Calculated properties

* Ni2Pd4GaSi5 (Pmc21): r²SCAN ρ_calc 7.45 g/cm3, atomization energy per atom 4.83 eV/atom, Fermi-level density of states 0.248 per eV per atom
* intermetallic Zr5InBi3 (P63/mcm): r²SCAN dNN(Zr–In) 2.91 Å, Zr–Zr nearest-neighbor distance 2.99 Å, dNN(Zr–Bi) 3.02 Å
* Ca2WSeO8 (P2/c): HSE06 a-axis lattice constant 5.167 Å, lattice parameter b 11.53 Å, length of lattice vector c 5.200 Å, ρ_calc 5.048 g/cm3, mean nearest-neighbour distance 1.835 Å, β (conventional cell) 90.02 degrees
* zinc-blende SiGe (F-43m), As on Si's site next to interstitial H, an ordered alloy: r²SCAN (remark: As_Si–H_i(0) can rearrange into a lower defect; As_Si–H_i can rearrange into a lower defect) association energy (energy cost of separating the pair) for As_Si⁺¹ + H_i⁻¹ → (As_Si–H_i)⁰ 0.45 eV
* NaCl-type barium telluride: r2SCAN + SOC 900 K conductivity-to-relaxation-time ratio (undoped) 0.00026 ×10¹⁸ per Ω m s
* Au3AsS3 (R3c): r²SCAN bulk-to-shear modulus ratio 3.11, longitudinal wave velocity 2.48 km/s, transverse sound velocity 1.18 km/s, mean sound speed 1.32 km/s, Debye temperature 140 K, κ_min 0.34 W/(m K)
* hexagonal LaCl3 (P63/m): r²SCAN elastic modulus C44 26.36 GPa, Poisson's ratio νH in the Hill approximation 0.278, longitudinal sound speed in the polycrystalline material 3.988 km/s, polycrystalline transverse sound velocity 2.212 km/s, θD^el 245.0 K; vs experiment: Debye temperature = 239 K (calorimetric, relaxation calorimetry)
* lanthanum lutetium scandium oxide (La6LuScO2) (Fm-3m), +1% biaxial strain in the (001) plane: HSE06 lowest ω_opt(Γ) (< 0 if imaginary) 45.90 cm-1